Computed values

## amorphous Zr91Ti9 oxide
DFT-r2SCAN results
remark: a learned potential made the glass
static relative permittivity εr: 24.072

## SrWN3 [C2/m]
DFT-r2SCAN results
electron density-of-states effective mass: 2.1 mₑ
effective density of states in the conduction band at 300 K: 7.9e+19 cm⁻³
energy distance from the lowest conduction band to the next: 0.65 eV
hole eff. mass: 1.9 mₑ
effective hole mass for density of states calculations: 4.2 mₑ
effective density of states in the valence band at 300 K: 2.2e+20 cm⁻³

## TiTl2BrCl5 [I4mm, #107]
r2SCAN+rVV10 results
energy above the ground-state hull: 2 meV per atom
cohesion energy: 3.56 eV atom⁻¹
density ρ: 5.03 g/cm3
ΔEf with SOC: -1.553 eV atom⁻¹

## Sn3Rh9Lu3Si2 [P-62m, #189]
DFT-r2SCAN results
interband part of Im ε(ω) at a photon energy of 0.5 eV: 59
interband part of Im ε(ω) at a photon energy of 0.75 eV: 44
interband part of Im ε(ω) at a photon energy of 1 eV: 44
interband part of Im ε(ω) at a photon energy of 1.25 eV: 33
interband part of Im ε(ω) at a photon energy of 1.5 eV: 24
interband part of Im ε(ω) at a photon energy of 2 eV: 19

## SrPbMgMoO6 [I-4]
DFT-r2SCAN results
formation enthalpy: -2.45 eV atom⁻¹

## (110) Al3CoRhIr surface [P4mm, #99], slab thickness = 8.3 Å
DFT (LDA) results
remark: doubtful
electron work function: 5.21 eV

## ZnCoLa [C2/m, #12]
DFT-r2SCAN results
magnetization M: 0.00 Bohr magnetons per atom

## AlIn5P4As2 [P3m1, #156], biaxial ε∥ = +2%, (11-20) plane
SevenNet-0+D3(BJ) (machine-learned potential) results
strain energy: 6.327 meV per atom
average of the two in-plane principal stresses (tension taken as positive): 1.982 GPa

## CoZnCaF6 [P-31c, #163], absolute temperature 300 K
r2SCAN+U results
median phonon MFP for thermal transport: 23 nm
κ-weighted median phonon speed: 2.6 km/s
κ-weighted median phonon relaxation time: 7.3 ps

## monoclinic ZrO2, nitrogen–hafnium defect pair (N_O–Hf_Zr)
DFT-r2SCAN results
lowest energy found at a separation of 4.63 Å relative to the nearest-neighbor pair (charge state -1): 0.00 eV
lowest energy found at a separation of 4.94 Å relative to the nearest-neighbor pair (charge state -1): 0.00 eV

## P-3m1 PtSe2(0001) on I-42d AgGaTe2(101)
r2SCAN+rVV10 with HSE06 band edges results
remark: this method failed a lab check: a barrier's change between two metals on one substrate
Schottky barrier Φn: 0.82 eV
Schottky barrier Φp: 0.23 eV

## CaAuAl [Pnma]
DFT-r2SCAN results
interband part of Im ε(ω) at a photon energy of 3 eV: 11
interband part of Im ε(ω) at a photon energy of 5 eV: 4.6

## VNb2C2 [C2/m, #12]
DFT-r2SCAN results
cell volume per atom: 12.2 Å³ per atom

## Pt2Mn [Cmcm, #63]
r2SCAN with spin–orbit coupling results
anisotropy constant K: 6.88 MJ/m³
magnetocrystalline anisotropy energy: 1.9 meV per magnetic atom

## Cm2PoO2 [I4/mmm, #139]
DFT-r2SCAN results
magnitude of the Cm spin magnetic moment with spin-orbit coupling: 6.18 Bohr magnetons

## Cu2Sb-type AlMnGe [P4/nmm, #129], biaxial ε∥ = +1%, (110) plane
HSE12 results
calculated band gap: 0.00 eV
observed: unstrained AlMnGe (P4/nmm): band gap = 0 eV (metallic, no gap)

## AlAuMg2Se4 [I-42m, #121]
r2SCAN+rVV10 results
electron effective mass m*: 0.18 mₑ

## CoMnSrAs2 [I-4m2, #119]
DFT-HSE06 results
calculated smallest valence-to-conduction band separation at the same k-point: 0.49 eV

## CsYIn2Br5Cl [P1]
DFT-PBEsol results
formation enthalpy: -1.52 eV atom⁻¹

## SbSeCl [P6_3mc, #186], two-dimensional (2D) nanosheet, thickness 1 layer
r2SCAN+D3(BJ) results
remark: doubtful
surface electron affinity (EA): 5.24 eV

## IrRh4Sc5 [P4/mmm, #123]
DFT-r2SCAN results
cell volume per atom: 16.5 Å³ per atom

## Pt2Ni2ZrHf2As4 [Pm, #6]
DFT-r2SCAN results
ρ × λ (worst axis): 147 ×10⁻¹⁶ Ω m²

## Mg2Sr3 [P4/mbm, #127], lanthanum-on-strontium substitution (La_Sr) (14-fold site), 1 of 24 replaced
PET-MAD-S 1.6 (machine-learned potential) results
substitution energy: 0.45 eV

## HfNbFeSi2 [C2/m]
DFT-r2SCAN results
average Bader charge of Hf: 1.58 e
average Bader charge of Nb: 0.93 e
average Bader charge of Fe: -0.67 e
average Bader charge of Si: -0.91 e